Q: What does PBEsol+DMFT at 600 K with a fixed double counting give for spinel Co$_3$Se$_4$?
A: The percentage of magnetic-ion-derived states at the poorer edge of the DMFT gap E$_g$, reported as 0 if E$_g$ is zero or set by a wide band is 0.00 % and the electronic heat capacity coefficient by DMFT is 23.17 mJ/(mol K²).

Q: What does r2SCAN+DMFT at 600 K with a fixed double counting give for ScTiN$_2$ (P4/mmm, #123) (double counting: fixed, bands: r2scan, kelvin: 600)?
A: The percentage of magnetic-ion-derived states at the poorer edge of the DMFT gap E$_g$, reported as 0 if E$_g$ is zero or set by a wide band is 0.00 % and the electronic heat capacity coefficient by DMFT is 3.2 mJ/(mol K²).

Task: estimate the r2SCAN+DMFT at 600 K with a fixed double counting result for Zr2NiGe2 (C2/m).
Answer: percentage of magnetic-ion-derived states at the poorer edge of the DMFT gap E$_g$, reported as 0 if E$_g$ is zero or set by a wide band 0.00 % and electronic heat capacity coefficient by DMFT 8.0 mJ/(mol K²)

Task: estimate the PBEsol+DMFT at 600 K with a fixed double counting result for LuCoAl (Amm2, #38).
Answer: percentage of magnetic-ion-derived states at the poorer edge of the DMFT gap E$_g$, reported as 0 if E$_g$ is zero or set by a wide band 0.00 % and electronic heat capacity coefficient by DMFT 13.26 mJ/(mol K²)

Q: What does PBEsol+DMFT at 600 K with a fixed double counting give for Mg$_2$Fe$_5$Cu$_2$CdAl$_6$ (P4/mmm, #123) (double counting: fixed, bands: pbesol, kelvin: 600)?
A: The percentage of magnetic-ion-derived states at the poorer edge of the DMFT gap E$_g$, reported as 0 if E$_g$ is zero or set by a wide band is 0.00 % and the electronic heat capacity coefficient by DMFT is 80 mJ/(mol K²).

Q: What does PBEsol+DMFT at 600 K with a fixed double counting give for Co$_2$Ga$_3$ (P4/mmm, #123) (double counting: fixed, bands: pbesol, kelvin: 600)?
A: The percentage of magnetic-ion-derived states at the poorer edge of the DMFT gap E$_g$, reported as 0 if E$_g$ is zero or set by a wide band is 0.00 % and the electronic heat capacity coefficient by DMFT is 19.0 mJ/(mol K²).

Q: What does PBEsol+DMFT at 600 K with a fixed double counting give for eta-TiNi3 (P63/mmc)?
A: The percentage of magnetic-ion-derived states at the poorer edge of the DMFT gap E$_g$, reported as 0 if E$_g$ is zero or set by a wide band is 0.00 % and the electronic heat capacity coefficient by DMFT is 2.4 mJ/(mol K²).

Task: estimate the PBEsol+DMFT at 600 K with a fixed double counting result for TiV$_5$ZnGa (Cmmm, #65) (double counting: fixed, bands: pbesol, kelvin: 600).
Answer: percentage of magnetic-ion-derived states at the poorer edge of the DMFT gap E$_g$, reported as 0 if E$_g$ is zero or set by a wide band 0.00 % and electronic heat capacity coefficient by DMFT 51.2 mJ/(mol K²)

Q: What does PBEsol+DMFT at 600 K with a fixed double counting give for Ti5Nb3 (Pmm2)?
A: The percentage of magnetic-ion-derived states at the poorer edge of the DMFT gap E$_g$, reported as 0 if E$_g$ is zero or set by a wide band is 0.00 % and the electronic heat capacity coefficient by DMFT is 41.04 mJ/(mol K²).

Q: What does PBEsol+DMFT at 600 K with a fixed double counting give for C54 TiSi$_2$ (Fddd, #70)?
A: The percentage of magnetic-ion-derived states at the poorer edge of the DMFT gap E$_g$, reported as 0 if E$_g$ is zero or set by a wide band is 0.00 % and the electronic heat capacity coefficient by DMFT is 2.94 mJ/(mol K²).
Experimentally, it has a Sommerfeld coefficient of 3.36 mJ/(mol K²) (from 1.6 to 22 K, from the heat capacity, on a single crystal).

Q: What does PBEsol+DMFT at 600 K with a fixed double counting give for HfNb2C2 (Immm)?
A: The percentage of magnetic-ion-derived states at the poorer edge of the DMFT gap E$_g$, reported as 0 if E$_g$ is zero or set by a wide band is 0.00 % and the electronic heat capacity coefficient by DMFT is 3.495 mJ/(mol K²).

Q: What does PBEsol+DMFT at 600 K with a fixed double counting give for Co$_2$B (I4/mcm, #140)?
A: The percentage of magnetic-ion-derived states at the poorer edge of the DMFT gap E$_g$, reported as 0 if E$_g$ is zero or set by a wide band is 0.00 % and the electronic heat capacity coefficient by DMFT is 33.0 mJ/(mol K²).
Measurements on it find a Sommerfeld coefficient of 13.401 mJ/(mol K²).